When ZrMoN2 (Pnma) is calculated with PET-MAD-S 1.6 (machine-learned potential), the softest optical mode frequency at q = 0 (negative if unstable) is 117.7 cm⁻¹.
When La2Au3Ag (Pmm2) is calculated with MACE-MPA-0 (machine-learned potential), the softest optical mode frequency at q = 0 (negative if unstable) is 37.54 cm⁻¹.
When D1a WNi4 (+2.4% uniaxial strain along [110], other dimensions held) is calculated with MEAM (force field), the softest optical mode frequency at q = 0 (negative if unstable) is 177.9 cm⁻¹.
When Pd3Cu5 (Cmmm) (+2.4% uniaxial strain along [001]) is calculated with GGA-PBEsol, the softest optical mode frequency at q = 0 (negative if unstable) is 66.68 cm⁻¹.
When InAl3N2As2 (Cm) is calculated with MACE-MPA-0 (machine-learned potential), the softest optical mode frequency at q = 0 (negative if unstable) is 77.93 cm⁻¹.
We ran Stillinger-Weber (force field) on Hg5SeTe4 (R3m) and found that its softest optical mode frequency at q = 0 (negative if unstable) is 21.88 cm⁻¹.
When ScIrCoGa (F-43m) is calculated with MACE-MPA-0 (machine-learned potential), the softest optical mode frequency at q = 0 (negative if unstable) is 159.5 cm⁻¹.
We ran r2SCAN meta-GGA on CdMgSSe (R3m) (+0.75% biaxial strain in the (0001) plane) and found that its softest optical mode frequency at q = 0 (negative if unstable) is 31.59 cm⁻¹, its direction-averaged optical dielectric constant is 4.920 and its mean long-wavelength refractive index is 2.218.
When Ti2Mo2Se5Te3 (P3m1) (+3% biaxial strain in the (0001) plane, other dimensions held) is calculated with rVV10, the softest optical mode frequency at q = 0 (negative if unstable) is 10.15 cm⁻¹.
When TaNb2S2Se4 (P3m1) (on the lattice of TaPt2S2Se4) is calculated with rVV10, the softest optical mode frequency at q = 0 (negative if unstable) is 33.80 cm⁻¹.
When anatase TiO2 (I4_1/amd) (-0.8% uniaxial strain along [001]) is calculated with GFN1-xTB (tight binding), the softest optical mode frequency at q = 0 (negative if unstable) is -57.52 cm⁻¹.
We ran GGA-PBEsol on ZnZrIrNi (F-43m) (on the lattice of MgZrIrNi) and found that its softest optical mode frequency at q = 0 (negative if unstable) is 117.4 cm⁻¹.
We ran GGA-PBEsol on AgMgBi (F-43m) (at 3 GPa) and found that its softest optical mode frequency at q = 0 (negative if unstable) is 130.4 cm⁻¹.
When Cs2AgRhCl6 (P-3m1) (+2% biaxial strain in the (10-10) plane) is calculated with r2SCAN meta-GGA, the softest optical mode frequency at q = 0 (negative if unstable) is 40.20 cm⁻¹, the direction-averaged optical dielectric constant is 3.042 and the mean long-wavelength refractive index is 1.744.
When Ag2ZnPbSe4 (I-4) is calculated with SevenNet-0 (machine-learned potential), the softest optical mode frequency at q = 0 (negative if unstable) is 28.11 cm⁻¹.
When Al2CO (R-3m) (+2.25% biaxial strain in the (10-10) plane) is calculated with r2SCAN meta-GGA, the softest optical mode frequency at q = 0 (negative if unstable) is 144.9 cm⁻¹, the orientation-averaged phonon thermal conductivity at 300 K is 9.309 W/m-K, the basal-plane (⊥ c) lattice thermal conductivity at T = 300 K is 10.10 W/m-K, the c-axis component of the lattice thermal conductivity tensor at 300 K is 7.735 W/m-K and the isotropic average of the lattice thermal conductivity tensor at 300 K in the absence of isotopic disorder is 9.317 W/m-K.
When Pb2MgSnTe4 (R-3m) is calculated with GGA-PBEsol, the softest optical mode frequency at q = 0 (negative if unstable) is 40.16 cm⁻¹.
We ran GGA-PBEsol on MnCo2Zn4 (R-3m) (remark: doubtful: the cells may differ in a second way, such as a distortion that only some of them made, so their differences needn't come from the stated change) and found that its softest optical mode frequency at q = 0 (negative if unstable) is 107.7 cm⁻¹.
When HgHf2Ti (P4/mmm) is calculated with HSE06 hybrid DFT, the softest optical mode frequency at q = 0 (negative if unstable) is 72.06 cm⁻¹.
We ran HSE06 hybrid DFT on Ca2Bi3 (Immm) and found that its softest optical mode frequency at q = 0 (negative if unstable) is 34.85 cm⁻¹.
When Ti3WCu2 (P4/mmm) is calculated with GGA-PBEsol, the softest optical mode frequency at q = 0 (negative if unstable) is 101.3 cm⁻¹.
When La4Ag3Zn (P4/mmm) (at 2 GPa) is calculated with r2SCAN meta-GGA, the softest optical mode frequency at q = 0 (negative if unstable) is 39.09 cm⁻¹.
When IrAg7 (Fm-3m) (+1.5% biaxial strain in the (001) plane) is calculated with r2SCAN meta-GGA, the softest optical mode frequency at q = 0 (negative if unstable) is 67.02 cm⁻¹.
When TeO2 (Fdd2) (+3% biaxial strain in the (001) plane) is calculated with r2SCAN meta-GGA, the softest optical mode frequency at q = 0 (negative if unstable) is 123.4 cm⁻¹, the direction-averaged optical dielectric constant is 4.418 and the mean long-wavelength refractive index is 2.102. In experiments on unstrained TeO2 (P41212), the refractive index is 2.26 (at 633 nm). In experiments on unstrained TeO2 (alpha, tetragonal paratellurite, P41212), the electronic permittivity is 5.38 (single crystal, along c, 300 K, FT-IR reflectance).